Calculated properties

When GeTiO3 (Amm2) is calculated with LDA, the V/N is 12 A^3/atom.

We ran a learned potential, in random cells that it relaxed and DFT didn't on Al3Li3Se4S2 (Pna2_1) (pair: S Se) and found that its E_ord (MLIP energies, cells relaxed with the MLIP and not DFT) is 2 meV/atom.

When a 2D slab of SnPb3O4 (Pm) (2L) is calculated with PBE+D3(BJ), the cleavage energy Ecl is 0.5 J m⁻².

We ran PBEsol on B3N2P (I-4m2) (+2% isotropic strain within the (100) plane) and found that its longitudinal acoustic velocity (polycrystalline average) is 13.16 km s⁻¹, its transverse wave speed cT in a polycrystalline solid is 8.606 km s⁻¹ and its Debye temperature from elastic wave velocities is 1412 K.

We ran r²SCAN+rVV10 on InF (Cmcm) and found that its formation enthalpy is -1.8 eV per atom.

When SrAl2S4 (I-4) is calculated with HSE06, the calculated Eg (direct) is 5.00 eV.

When CuPtCo (P3m1) is calculated with EAM (force field), the C44 is 44.77 GPa, the Poisson's ratio νH in the Hill approximation is 0.365, the longitudinal acoustic velocity (polycrystalline average) is 4.085 km s⁻¹, the transverse wave speed cT in a polycrystalline solid is 1.881 km s⁻¹ and the Debye temperature from elastic wave velocities is 272.4 K.

We ran PET-MAD-S 1.6 (machine-learned potential) on TiSiC2 (P3m1) (+2.25% strain applied along the [11-20] axis) and found that its V/N is 12 A^3/atom.

When MnPtF6 (R-3) is calculated with HSE06, the calculated Eg (direct) is 3.78 eV and the theoretical density is 5.29 g/cm³. In experiments on MnPtF6 (R-3), the density is 5.64 g/cm³ (LiSbF6 type, powder).

When RhO2H (R3m) is calculated with r²SCAN+rVV10, the calculated bandgap is 1.5 eV.

We ran r²SCAN on CoS (R-3m) and found that its theoretical density is 5.29 g/cm³, its energy relative to competing phases is 163 meV/atom, its cohesion energy is 4.19 eV per atom and its total density of states (TDOS) at EF is 0.39 per eV per atom. In the lab, CoS (P63/mmc) shows a density of 5.95 g/cm³ and a cohesive energy of 805 kJ/mol (heats of formation).

We ran r²SCAN on Ag3K2BH4 (P3) and found that its V/N is 19 A^3/atom.

When the (100) facet of Si2CN4 (Aea2) (slab thickness = 5.5 Å) is calculated with HSE06@PBE, the calculated smallest valence-to-conduction band gap at the same k-point is 5.088 eV.

We ran PBEsol on MgZnSc4Se8 (F-43m) and found that its theoretical density is 4.497 g/cm³, its average distance from each atom to its closest neighbor is 2.547 angstrom, its lattice parameter a is 11.00 angstrom, its average nearest-neighbor distance around Mg (CN = 4) is 2.531 angstrom and its average nearest-neighbor distance around Zn (CN = 4) is 2.467 angstrom.

We ran LDA (VWN) on NiZr2 (I4/mcm) (external pressure of 1.5 GPa) and found that its calculated bandgap is 0.0 eV. In the lab, NiZr2 (I4/mcm) at ambient pressure shows a band gap of 0 eV (a metal, no gap).

We ran HSE06 on Li2Be(NH2)4 (C2) and found that its magnetic moment per atom is 0.0 μB/atom.